{"compound": "Cs2CoFeS4", "space_group": "Fddd, No. 70", "method": "hybrid DFT (HSE06)", "calculated band gap [eV]": 1.36}
{"compound": "Ca2Os2O7", "space_group": "C2", "method": "hybrid DFT (HSE06)", "calculated band gap [eV]": 1.58, "lab value": "Ca2Os2O7 (weberite, orthorhombic, Imma): band gap 0.24 eV (20 K, optical reflectance)"}
{"compound": "Rb2NaGeAs2", "space_group": "Ibam, No. 72", "method": "hybrid DFT (HSE06)", "calculated band gap [eV]": 0.00}
{"compound": "K2BaCd2O4", "space_group": "C2/m", "method": "hybrid DFT (HSE06)", "calculated band gap [eV]": 2.76}
{"compound": "Fe0.75V1.25O3", "space_group": "R-3c, No. 167", "system": "random solid solution", "method": "hybrid DFT (HSE06)", "calculated band gap [eV]": 1.95}
{"compound": "Ba2PrNbO6", "space_group": "R-3, No. 148", "method": "hybrid DFT (HSE06)", "remark": "4f levels left out", "calculated band gap [eV]": 4.63}
{"compound": "InAl3P3Sb", "space_group": "R3m", "system": "(11-20) surface, 6.1 Å film", "method": "r2SCAN+D3(BJ)", "calculated band gap [eV]": 0.43}
{"compound": "Li3CoMnO6", "space_group": "C2, No. 5", "method": "hybrid DFT (HSE06)", "calculated band gap [eV]": 1.76}
{"compound": "Cr4SnS8", "space_group": "F-43m, No. 216", "method": "hybrid DFT (HSE06)", "calculated band gap [eV]": 0.91}
{"compound": "Cs2CdBrCl3", "space_group": "Immm", "method": "hybrid DFT (HSE06)", "calculated band gap [eV]": 4.05}
{"compound": "C14H8S6", "space_group": "P21/c, No. 14", "system": "4 GPa", "method": "rVV10", "calculated band gap [eV]": 0.69}
{"compound": "Mg2HgZnTe4", "space_group": "Cm, No. 8", "method": "evGW@r2SCAN", "calculated band gap [eV]": 2.26}
{"compound": "CsInF2Cl2", "space_group": "P4/mmm, No. 123", "method": "DFT (PBEsol)", "calculated band gap [eV]": 3.36}
{"compound": "KNiSnS3", "space_group": "P21/m, No. 11", "method": "hybrid DFT (HSE06)", "calculated band gap [eV]": 0.00}
{"compound": "Ca2AsPO7", "space_group": "Cm, No. 8", "method": "DFT (r2SCAN)", "calculated band gap [eV]": 4.99}
{"compound": "WPtCuZn", "space_group": "F-43m, No. 216", "method": "hybrid DFT (HSE06)", "calculated band gap [eV]": 0.00}